First-principles data

tetragonal Sc$_2$Ba$_3$O$_5$S (space group P4/mmm), absolute temperature 300 K by r2SCAN meta-GGA -> median group velocity of heat-carrying phonons along the direction of lowest thermal conductivity 1.9 km/s, κ-weighted median phonon lifetime for transport along the least conductive direction 10 ps
orthorhombic yttrium gold silicide (YAuSi) (space group Pmmm) by r2SCAN meta-GGA -> CIE L* 71, CIE 1976 a* coordinate 1, CIELAB b* (+ yellow, − blue) 1, CIE 1976 a,b chroma 1
D0a Ni$_3$Nb, -1% [100] uniaxial strain by SG4 -> volume per atom 11.9 A^3/atom; vs experiment: unstrained Ni3Nb (Pmmn): volume 12.32 Å³/atom (diffraction)
monoclinic Sn$_2$Ge$_3$Se$_6$ (space group C2) by AM05 -> density of electronic states g(E) within roughly 0.4 eV on either side of the Fermi level 0.345 states/eV per atom
monoclinic trirhenium nonaiodide (space group P2$_1$/m), O substituting for I, on the 2e position, fractional coordinates 0.46, 0.25, 0.56 by r2SCAN+rVV10 with HSE06 band edges -> no. of unpaired e⁻ (charge 0) 1, no. of unpaired e⁻ (charge -1) 0.00
trigonal thallium bismuth vanadium chloride (TlBiVCl$_6$) (space group P$\bar{3}$1c) by r2SCAN+U+rVV10 -> E$_{form}$ -1.29 eV/atom
tetragonal strontium palladium fluoride (SrPdF$_4$) (space group I4/mcm) by r2SCAN meta-GGA -> ε$_s$ 5.8
C22H40N2O4 (space group P-1) by r2SCAN+rVV10 shifted to the HSE06 gap -> n(0) 1.59, ε$_{inf}$ 2.54, refractive index at 589 nm 1.61, static electronic birefringence 0.132, optical anisotropy Δn (589 nm) 0.142, reciprocal dispersive power 52